GaTaO4 (gallium tantalate) (space group Pnc2) by r²SCAN -> rate of change of the band gap with pressure 22.7 meV/GPa, calculated band gap volume deformation potential -4.85 eV, calculated rate of change of the minimum vertical gap with the natural logarithm of volume -4.21 eV, bulk modulus under hydrostatic loading 214 GPa
niahite (NH4MnPO4·H2O) by r²SCAN+U+rVV10 -> rate of change of the band gap with pressure 44.2 meV/GPa, calculated band gap volume deformation potential -2.35 eV, calculated rate of change of the minimum vertical gap with the natural logarithm of volume -2.48 eV, logarithmic volume derivative of the magnetic moment 0.03, bulk modulus under hydrostatic loading 53.1 GPa
LaCr(AsO4)2 (space group P-3m1) by r²SCAN+U -> rate of change of the band gap with pressure 15.4 meV/GPa, calculated band gap volume deformation potential -1.74 eV, calculated rate of change of the minimum vertical gap with the natural logarithm of volume -1.75 eV, logarithmic volume derivative of the magnetic moment 0.14, bulk modulus under hydrostatic loading 113 GPa
MgInF5 (space group C2/c) by r²SCAN -> rate of change of the band gap with pressure 65.9 meV/GPa, calculated band gap volume deformation potential -6.19 eV, calculated rate of change of the minimum vertical gap with the natural logarithm of volume -6.19 eV, bulk modulus under hydrostatic loading 93.8 GPa
ErCo(CN)6 (space group P63/mmc) by r²SCAN (remark: 4f levels left out) -> rate of change of the band gap with pressure 16.0 meV/GPa, calculated band gap volume deformation potential -0.92 eV, bulk modulus under hydrostatic loading 57.8 GPa
LiEuIrH6 (space group F-43m) by r²SCAN -> rate of change of the band gap with pressure -11.8 meV/GPa, calculated band gap volume deformation potential 0.53 eV, calculated rate of change of the minimum vertical gap with the natural logarithm of volume 0.53 eV, logarithmic volume derivative of the magnetic moment 0.01, bulk modulus under hydrostatic loading 45.3 GPa
ZnMo2O4 (space group P-1) by r²SCAN+U -> rate of change of the band gap with pressure -9.9 meV/GPa, calculated band gap volume deformation potential 1.48 eV, logarithmic volume derivative of the magnetic moment 0.00, bulk modulus under hydrostatic loading 149 GPa
BaFeCr2O8 (space group C2/m) by r²SCAN+U -> rate of change of the band gap with pressure -22.6 meV/GPa, calculated band gap volume deformation potential 0.83 eV, calculated rate of change of the minimum vertical gap with the natural logarithm of volume 2.14 eV, logarithmic volume derivative of the magnetic moment -0.13, bulk modulus under hydrostatic loading 36.6 GPa
C24H20Cd2Cl2N12O2 (space group P-1) by r²SCAN+rVV10 -> rate of change of the band gap with pressure -41.5 meV/GPa, calculated band gap volume deformation potential 0.40 eV, calculated rate of change of the minimum vertical gap with the natural logarithm of volume 0.33 eV, bulk modulus under hydrostatic loading 9.6 GPa
Na2ZnGe2S6 (space group Cc) by r²SCAN -> rate of change of the band gap with pressure -8.3 meV/GPa, calculated band gap volume deformation potential 0.20 eV, bulk modulus under hydrostatic loading 23.4 GPa
double perovskite LiSr2ReO6 (space group I4/m) by r²SCAN -> rate of change of the band gap with pressure -4.3 meV/GPa, calculated band gap volume deformation potential 0.42 eV, calculated rate of change of the minimum vertical gap with the natural logarithm of volume 0.24 eV, bulk modulus under hydrostatic loading 98.7 GPa
LaGaO3 (lanthanum gallate) (space group P4/mbm) by r²SCAN -> rate of change of the band gap with pressure 1.9 meV/GPa, calculated band gap volume deformation potential -0.37 eV, bulk modulus under hydrostatic loading 193 GPa; vs experiment: LaGaO3 (Pnma): bulk modulus = 172 GPa (isothermal equation of state from diffraction to 2.2 GPa)
Sr5Cr3O12F (space group P21) by r²SCAN+U -> rate of change of the band gap with pressure -1.6 meV/GPa, calculated band gap volume deformation potential 0.13 eV, calculated rate of change of the minimum vertical gap with the natural logarithm of volume 0.10 eV, logarithmic volume derivative of the magnetic moment 0.15, bulk modulus under hydrostatic loading 77.1 GPa
MnGa2TeO8 (space group Cmmm) by r²SCAN+U -> rate of change of the band gap with pressure 15.8 meV/GPa, calculated band gap volume deformation potential -3.00 eV, calculated rate of change of the minimum vertical gap with the natural logarithm of volume -3.14 eV, logarithmic volume derivative of the magnetic moment 0.45, bulk modulus under hydrostatic loading 190 GPa
CuP2O6 (space group C2/c) by r²SCAN -> rate of change of the band gap with pressure -66.3 meV/GPa, calculated band gap volume deformation potential 3.18 eV, calculated rate of change of the minimum vertical gap with the natural logarithm of volume 3.18 eV, logarithmic volume derivative of the magnetic moment 0.04, bulk modulus under hydrostatic loading 48.0 GPa
Cu2ZrSe2S (space group C2/m) by r²SCAN -> rate of change of the band gap with pressure -52.8 meV/GPa, calculated band gap volume deformation potential 2.40 eV, calculated rate of change of the minimum vertical gap with the natural logarithm of volume 0.79 eV, bulk modulus under hydrostatic loading 45.4 GPa